DFT results

* Y3TeS2 (P-3m1, no. 164): PBEsol bulk resistivity × MFP, c direction 20.99 10⁻¹⁶ Ω m²
* MgTaIr2 (Fm-3m): HSE06 (remark: without LO-TO splitting) maximum zone-center phonon frequency (no LO-TO splitting) 327 1/cm
* Lu2TeS2 (Immm, no. 71): r2SCAN's bands fitted to HSE06's (with spin-orbit coupling) bandgap of the input band structure (HSE06 with SOC) 2.19 eV
* SrCaNI (P-3m1, no. 164), -0.5% isotropic strain within the (0001) plane: AM05 atomic volume 24.2 Å³/atom
* Ba2Cu2Cm2Ti2O11 (P4/mmm, no. 123): r2SCAN net magnetic moment 0.00 μB per formula unit
* Fe(NH3)2C2O4 (C2/c, no. 15): r2SCAN+U+rVV10 constant-volume specific heat (Cv, 298 K) 1.04 J/g·K
* Cs2TlAsF6 (Fm-3m, no. 225): r2SCAN with spin–orbit coupling valence-band spin-splitting energy 0.00 meV, valence-band spin-splitting strength α_v 0.00 eV Å, spin-orbit split-off energy of the conduction band 0.78 eV, energy separation of the spin-split conduction bands 0.00 meV, conduction band spin splitting parameter α_c 0.00 eV Å
* HoNi2Ge2 (I4/mmm): r2SCAN atomic volume 15.7 Å³/atom
* LiEuP4O12 (C2/c, no. 15): r2SCAN site-resolved magnetic moment (Eu) 5.93 Bohr magnetons
* C22H32N2O5 (P1, no. 1): r2SCAN+rVV10 energy above the ground-state hull 123 meV/atom, cohesive energy per atom 4.67 eV/atom, ρ 1.29 g/cm³
* RbZnPO4 (P21, no. 4): r2SCAN Pugh's ratio B/G 2.07, v_l 4.24 km/s, transverse sound velocity 2.30 km/s, mean sound velocity v_m 2.57 km/s, Debye temperature θ_D 308 K, minimum lattice thermal conductivity κ_min 0.80 W m-1 K-1
* InN (11-20) covered by Sr3As4 (110): r2SCAN+rVV10 with HSE06 band edges E_v(film) - E_v(substrate) 0.965 eV, E_c(film) - E_c(substrate) 1.41 eV
* kappa-phase Hf9Mo4Fe: r2SCAN saturation magnetization 0.047 T, spin polarization ratio at the Fermi level -9 %
* KN3 (R-3m): MS1 atomic volume 20.9 Å³/atom [experiment: KN3 (I4/mcm): volume 16.62 Å³/atom (diffraction)]
* YPt2Cu2 (I4/mmm, no. 139): r2SCAN unscreened Drude plasma energy 4.35 eV, smallest principal value of unscreened ħω_p 3.68 eV, −ε′/ε″ (633 nm) 0.08, absorptance averaged over the solar spectrum in the opaque limit 43 %, visible transmittance T_vis at a film thickness of 10 nm 25 %, hyperbolic window width 0.00 eV
* AgAt (F-43m, no. 216): r2SCAN+rVV10 ΔE_f -0.09 eV/atom
* (2 1 0) rock-salt MgSe surface (Fm-3m, no. 225), top layer a half layer of MgSe, then MgSe: r2SCAN surface energy per unit area 0.64 J/m2
* ZnMnO(PO4) (C2/c, no. 15), temperature: 300 K: r2SCAN+U intragrain lattice thermal conductivity along a for a grain size of 100 nm 2.0 W m-1 K-1, lattice thermal conductivity along the b axis within a single 100 nm grain 1.4 W m-1 K-1, lattice thermal conductivity κ_L of an individual 100 nm crystallite along the c axis 2.0 W m-1 K-1
* Ca2Ru2CAs2 (C2/m, no. 12): r2SCAN ΔE_f -0.72 eV/atom
* Ba3Ag4In4 (Immm, no. 71): r2SCAN Ba 5d PDOS at E_F (states/eV/Ba atom) 0.78, Ag 4d PDOS at E_F (states/eV/Ag atom) 0.059, In 5s PDOS at E_F (states/eV/In atom) 0.056, In 5p PDOS at E_F (states/eV/In atom) 1.03
* amorphous Al0.62Si0.38O0.793N0.598: r2SCAN+rVV10 (remark: a learned potential made the glass; this method failed its lab check; its conductivities tend to be low) AF thermal conductivity at 600 K 1.61 W m-1 K-1
* Cs2AgCuBr6 (I4/mmm), (100) surface, 11.1 Å film: HSE06 mean nearest-neighbour distance 2.671 angstrom, z_max − z_min of the slab's atomic positions 10.90 angstrom, minimum nearest-neighbour distance 2.321 angstrom
* RbCu2SnF8 (P-1, no. 2): r2SCAN+U Drude plasma frequency 0.33 eV, r.m.s. Fermi speed 0.59 ×10⁵ m/s, ρ·λ 295 ×10⁻¹⁶ Ω m², plasma frequency along the direction where it is lowest 0.15 eV, ħω_p (max) 0.49 eV, product of resistivity and electron mean free path along the most favourable axis 147 ×10⁻¹⁶ Ω m²
* F-43m CdTe(110) on F-43m CdS(110): r2SCAN+rVV10 W_sep 0.29 J/m2, d_min (film–substrate) 2.56 angstrom, interface dipole -0.34 eV